[r2SCAN + spin-orbit coupling] MnHfF6 [C2/m]: spin part of the magnetisation = 0.53 T
[HSE06] Pd2CrTe4 [C2/m], ↑↑↓↓ spin order: maximum local spin moment = 3.322 Bohr magnetons
[r2SCAN+U and HSE06] Cs2KCoF6 [Immm]: frequency of the strongest IR mode = 454 cm-1, integrated molar absorption coefficient of the strongest IR band = 430 km/mol, combined IR intensity of all vibrational modes = 2026 km/mol, highest polar LO phonon frequency = 531 cm-1
[r2SCAN] BaMg2S3 [Immm]: calculated smallest direct band-gap energy E_g,dir = 2.78 eV
[r2SCAN+rVV10] a-TiO2–ZrO2 (83 mol% TiO2, 17 mol% ZrO2) (remark: a learned potential made the glass): ρ = 4.31 g/cm^3
[r2SCAN] SrPd3Te [I4mm]: Pd–Te nearest-neighbor distance = 2.55 angstrom, Sr–Pd nearest-neighbor distance = 3.31 angstrom
[r2SCAN+rVV10] Cs4AuIBr2 [P2/m]: electron effective mass m* = 0.82 m₀
[r2SCAN+rVV10] Pt2SnO6 [C2/m]: average frequency weighted by the Pt partial VDOS = 204 cm-1, average frequency weighted by the Sn partial VDOS = 196 cm-1, average frequency weighted by the O partial VDOS = 514 cm-1
[a hybrid's calculation of manganese's light (HSE06 ΔSCF on r2SCAN+U's structure, scaled to measurement)] β-MgMoO4 [C2/m]: photon energy of Mn(II) emission = 1.623 eV
[r2SCAN] Ag2GaAl6 [Immm]: mean Ag Bader volume = 20.6 Å3, mean Ga Bader volume = 18.7 Å3, mean Al Bader volume = 14.9 Å3
[r2SCAN+U] MnAlF5 [Cmcm]: a-axis electron effective mass = 0.61 m₀, electron effective mass m_e* along the c direction = 0.67 m₀, electron mass parallel to the b-axis = 0.69 m₀
[r2SCAN+rVV10] FePdSnGeS4 [Pc]: atomic volume = 17.7 A^3/atom